Calculations on Ni6RuPt5 (Immm) with DFT (r2SCAN) yield a resistivity–mean free path product along the worst axis of 9.30 ×10⁻¹⁶ Ω m² and a transport spin polarization of 42 %.
With DFT (r2SCAN), we obtain for O_i-Ge_La in hexagonal lanthanum(III) oxide a (+3/+2) thermodynamic transition level above the valence band edge of -0.09 eV, a (+2/+1) thermodynamic transition level above the valence band edge of 0.12 eV and a (+1/−1) thermodynamic transition level above the valence band edge of 0.93 eV.
Calculations on a Cu_i center in triclinic Sn(PF6)F (P1) with r2SCAN+rVV10 with HSE06 band edges (remark: further charges may be stable) yield a ZPL energy for hole capture by the -1 charge state of 3.92 eV, a lattice reorganization energy λ (h⁺ capture, initial q = -1) of 1.36 eV, a ⟨ħω⟩ (h⁺ capture, initial q = -1) of 43 meV, a lower bound on the HR factor for hole capture at charge -1 of 31.8 and a luminescence peak if a centre of charge -1 captures a hole radiatively of 2.56 eV.
With HSE06 with spin–orbit coupling, we obtain for half-Heusler ScPdBi (F-43m) an intrinsic carrier density at 300 K of 3.7e+17 cm^-3, an intrinsic carrier density at 600 K of 9.3e+18 cm^-3 and an intrinsic carrier density at 900 K of 3.4e+19 cm^-3.
With DFT (r2SCAN), we obtain for orthorhombic Cd2GeAs4 (Pnma) a density of states effective mass for electrons of 0.25 m0, a conduction-band effective DOS at 300 K of 3.2e+18 cm^-3, a CB1–CB2 separation of 0.19 eV, an effective mass (holes) of 0.50 m0, a hole DOS effective mass of 0.62 m0 and a Nv at 300 K of 1.2e+19 cm^-3.
With r2SCAN+rVV10, we obtain for the bcc tungsten(100)/TiAlN2(001) [rock salt (100)] interface a work of separation of 3.89 J/m², a shortest interfacial contact distance of 2.27 Å and a contact potential difference V_CPD of 2.54 eV.
With MACE-MPA-0 (machine-learned potential), we obtain for tetragonal Ti5Te4 (I4/m) a volume per atom of 24.3 Å3/atom. Measurements on Ti5Te4 (I4/m) find a volume of 21.65 Å³/atom (diffraction).
With r2SCAN shifted to the HSE06 gap, we obtain for monoclinic Li2Mg2TeO6 (C2/m) a static refractive index n(0) of 1.73, a high-frequency relative permittivity of 2.99, an index of refraction at 589 nm of 1.75, a Δn (long-wavelength limit) of 0.052, a birefringence (λ = 589 nm) of 0.054 and an Abbe no. of 52.
With CCSD(T) embedded in RPA+, we obtain for W_i diffusion in wurtzite aluminium nitride (doubly positive, unpaired electrons: 2) (remark: this method missed its lab check) an activation energy for migration in the (0 0 1) plane of 2.22 eV.
With r2SCAN+rVV10, we obtain for monoclinic CsAuSeS2 (C2/c) a mean net atomic charge of Cs from Bader analysis of 0.83 e, a mean net atomic charge of Au from Bader analysis of 0.05 e, a mean net atomic charge of Se from Bader analysis of 0.07 e and a mean net atomic charge of S from Bader analysis of -0.47 e.
With hybrid DFT (HSE06), we obtain for tetragonal TiZrZn2 (P4/mmm) a B0 of 115 GPa.
With MS2, we obtain for trigonal GaWCN (P3m1) (with the lattice vectors of AlWCN) an electronic density of states near the Fermi level (within about 0.2 eV) of 0.226 states/eV per atom and a Fermi-surface average of vF of 4.672 10⁵ m/s.
With r2SCAN+rVV10, we obtain for the Ti3Se4(10-10)/magnesium silicide (110) interface (remark: this method failed a lab check: work of separation) a work of separation of 0.863 J/m².
Calculations on P on Si's site in Zn2GeSiN4 (I-4) (in equilibrium with the phases into which the crystal would decompose) with r2SCAN with HSE06 band edges yield an energy of formation for net charge +1 with the electron chemical potential at the VBM of -2.26 eV and an energy of formation for net charge 0 with the electron chemical potential at the VBM of 1.70 eV.
With DFT (r2SCAN), we obtain for monoclinic Ag3RhF6(100) (C2/m) (F termination above Ag) an E_surf of 0.40 J/m².
With hybrid DFT (HSE06), we obtain for Mg on In's site next to a vacancy of P in zinc-blende InP (F-43m) (remark: at or just beyond a band edge in HSE06) a (0/−1) thermodynamic transition level above the valence band edge of 1.42 eV and a (0/−1) thermodynamic transition level below the conduction band edge of -0.07 eV.